Simulation summary

Compound  Space group  System  Functional  Remark  Result  experiment
Rb2NaAlSb2  Ibam  -  r2SCAN+rVV10  -  splitting of the top two valence bands 0.06 eV  -
CaBi2  Cmcm  -  PBEsol + SOC  -  electron-phonon resistivity at 300 K 57.0 micro-ohm cm  resistivity = 47.34 μΩ cm (single crystal, 300 K, PPMS)
monoclinic KNaYScSe4  P2/m  -  r2SCAN+D3(BJ)  -  ΔHf -1.94 eV/atom  -
orthorhombic Y4AlS3  Cmmm  -  DFT (r2SCAN)  metallic, and in good metals electrons carry most of the heat  Pugh's ductility index (B/G) 1.60; longitudinal wave velocity 5.75 km/s; shear wave velocity 3.36 km/s; mean sound velocity vm 3.72 km/s; Debye temperature (ΘD) 392 K; glass limit of κ_lat 0.86 W m-1 K-1  -
CsBaCrCl6  P312  -  r2SCAN+U+rVV10  -  Cs-site Vzz -2.68 ×10²¹ V/m²; quadrupole asymmetry parameter for cesium 0.00; unsigned quadrupole coupling constant (QCC) of Cs 0.222 MHz; highest NQR transition frequency for Cs 0.048 MHz; Ba-site Vzz 10.7 ×10²¹ V/m²; quadrupole asymmetry parameter for barium 0.00  -
triclinic Hf7ZrO16  P1  Zr-site vacancy  hybrid DFT (HSE06)  -  (2-/4-) defect level above the top of the valence band 1.87 eV; (2-/4-) defect level below the bottom of the conduction band 4.04 eV  -
rhombohedral Fe4Co3  R-3m  -  DFT (r2SCAN)  -  nearest-neighbour bond length d(Fe–Co) 2.43 Å  -
orthorhombic La2ScTaO7  Imma  valence-band holes  r2SCAN + SOC  -  Seebeck coefficient α for a doping density of 1e+18/cm³ at 300 K 630 μV/K; Seebeck coefficient α for a doping density of 1e+19/cm³ at 300 K 432 μV/K; Seebeck coefficient α for a doping density of 1e+20/cm³ at 300 K 242 μV/K; Seebeck coefficient α for a doping density of 1e+21/cm³ at 300 K 88 μV/K  -